Simulation summary

compound & symmetry & method & C_v(50 K) [J/(mol K)] & C_v(100 K) [J/(mol K)] & C_v(200 K) [J/(mol K)] & C_v(298 K) [J/(mol K)] & C_v(600 K) [J/(mol K)] & C_v(1000 K) [J/(mol K)] & observed \\
\hline
MgCO3 & P321 & r²SCAN & 5.5 & 26.0 & 57.0 & 74.5 & 102.0 & 114.5 & MgCO3 (R-3c): heat capacity = 75.5 J/(mol K) (298.15 K, evaluated table of thermochemical data) \\
AgAlCr4S8 & F-43m & r²SCAN & 49 & 144 & 262 & 305 & 337 & 344 & - \\
EuCl3·6H2O & P2/c & r²SCAN+rVV10 & 73 & 154 & 257 & 315 & 389 & 438 & heat capacity = 366.9 J/(mol K) for EuCl3(H2O)6 (298.15 K) \\
ordered Hg0.75Zn0.25S & P-43m & r²SCAN+rVV10 & 19.8 & 31.2 & 42.8 & 46.4 & 49.0 & 49.6 & - \\